Ag5 La5 Zn2 (No. 12)
functional: r²SCAN
energy width ΔE of the hyperbolic window: 0.00 eV
⟨ε$_{2}$^inter⟩ (800–2500 nm): 47

SrScPt2 (P4/mmm)
functional: r²SCAN
magnitude of C$_{Q}$(Sc): 9.09 MHz
highest zero-field quadrupole resonance frequency of the Sc nuclei: 1.95 MHz

Cu1 Li1 S3 U1 (No. 63)
functional: r²SCAN
unsigned on-site spin magnetic moment (U, w/ SOC): 1.82 μ_B
total spin magnetization with SOC: 1.89 μB per formula unit

fluorite PaO$_{2}$
functional: r²SCAN
distance between the nearest protactinium and oxygen atoms: 2.35 Å

As3 Ba1 F15 (No. 19)
functional: r²SCAN
energy above the ground-state hull: 0.0 meV atom⁻¹
energy of cohesion: 3.90 eV atom⁻¹
ρ: 3.55 g/cm^3

As3 Ga1 Pt4 Sr2 (No. 115)
functional: r²SCAN
imaginary part of the interband dielectric function at 0.5 eV: 56
imaginary part of the interband dielectric function at 0.75 eV: 42
imaginary part of the interband dielectric function at 1 eV: 26
imaginary part of the interband dielectric function at 1.25 eV: 18
imaginary part of the interband dielectric function at 1.5 eV: 15
imaginary part of the interband dielectric function at 2 eV: 13

Mg1 Mo1 Se4 (No. 15)
functional: rVV10
volume: 25.1 Å³/atom

FeCo4Ni3 (Pmm2)
functional: PBEsol
volume: 10.5 Å³/atom

K2 Se2 Zn1 (No. 72), fixed K$_{2}$MnSe$_{2}$ cell
functional: HSE06
computed minimum direct band gap: 2.978 eV
experiment: unstrained K2 Se2 Zn1 (Ibam): band gap = 3.4 eV (powder, diffuse reflectance)

Cs2 F5 Mn1 (No. 123)
functional: PBEsol
remark: not the ground state; doubtful: the gap is so narrow that the bands may be inverted
directionally averaged hole effective mass (harmonic mean): 1.629 m_0

Au2 K1 Rb1 S2 (No. 38)
functional: r2SCAN+D3(BJ)-ATM
mean high-frequency relative permittivity: 4.234
zero-frequency electronic refractive index (directional average): 2.058

Co1 Cu2 Ni2 (No. 129)
functional: PBEsol+DMFT at 600 K with a fixed double counting
percentage of magnetic-ion-derived states at the poorer edge of the DMFT gap E$_{g}$, reported as 0 if E$_{g}$ is zero or set by a wide band: 0.00 %

As3 Mg2 P1 Sn2 (No. 5)
functional: r2SCAN+rVV10 and r2SCAN
elastic modulus c$_{44}$: 33.3 GPa
elastic modulus c$_{55}$: 22.4 GPa
elastic modulus c$_{66}$: 35.7 GPa
elastic modulus c$_{15}$: -10.5 GPa
elastic modulus c$_{25}$: 0.9 GPa
elastic modulus c$_{35}$: 9.7 GPa

C16H24CoN6O12 (P-1)
functional: r2SCAN+rVV10
average electron effective mass: 25.00 m_0

N6 Ta1 Ti5 (No. 194)
functional: r²SCAN
bulk elastic modulus: 306 GPa

Cu2MgSe2 (R-3m), electrons
functional: r2SCAN + SOC
remark: The undoped crystal's own electrons and holes change the coefficient by 10 μV/K or more up to 10¹⁸ per cm³ at 900 K, and the second set's often at heavier doping and lower temperature too. Those values hang on the gap, and on giving electrons and holes the same relaxation time. r2SCAN usually makes a gap too narrow. HSE06 gives these bands a gap of 1.27 eV
Seebeck coefficient S at T = 900 K and doping concentration 1e+18 cm⁻³: -304 μV/K
Seebeck coefficient S at T = 900 K and doping concentration 1e+19 cm⁻³: -174 μV/K
Seebeck coefficient S at T = 900 K and doping concentration 1e+20 cm⁻³: -63 μV/K

Mg2Sn3O8 (P63mc)
functional: r²SCAN
distance between the nearest magnesium and oxygen atoms: 2.02 Å
distance between the nearest tin and oxygen atoms: 2.04 Å

Al1 Ga1 Sr1 (No. 187)
functional: r²SCAN
number of electrons in occupied 4s states per Ga atom: 1.2
centroid of the occupied Ga 4s PDOS (E$_{F}$ = 0): -6.43 eV
number of electrons in occupied 4p states per Ga atom: 2.8
centroid of the occupied Ga 4p PDOS (E$_{F}$ = 0): -1.86 eV
number of electrons in occupied 3p states per Al atom: 2.5
centroid of the occupied Al 3p PDOS (E$_{F}$ = 0): -2.08 eV

Au1 Ge1 S1 (No. 31)
functional: r²SCAN
computed energy gap including spin-orbit interaction: 0.00 eV

As4 In5 Sb1 (No. 160)
functional: LDA
lowest optical phonon frequency at Γ (imaginary shown as negative): 28.01 cm⁻¹

Na3Ga(PO4)2 (P-1)
functional: r²SCAN
B/G: 1.81
longitudinal sound velocity v$_{L}$: 5.34 km/s
shear-wave speed c$_{s}$: 3.01 km/s
Debye sound velocity v$_{D}$: 3.35 km/s
θ$_{Debye}$: 434 K
κ$_{L}$,min: 1.2 W m-1 K-1

Y2Ir3Al9 (C2/c)
functional: r²SCAN
computed energy gap including spin-orbit interaction: 0.00 eV

KCu2TaS4 (Ama2)
functional: r²SCAN
electron DOS mass m$_{de}$: 3.5 m_0
conduction band effective density of states N$_{c}$ at 300 K: 1.6e+20 cm^-3
energy separation to the next conduction band: 0.00 eV
m$_{h}$*: 1.7 m_0
hole density-of-states effective mass: 2.6 m_0
N$_{v}$ at 300 K: 1e+20 cm^-3

WZn/a-ZrO$_{2}$ gate stack
functional: r2SCAN with HSE06 band edges
remark: a learned potential made the glass; doubtful
Φ$_{Bp}$: 3.967 eV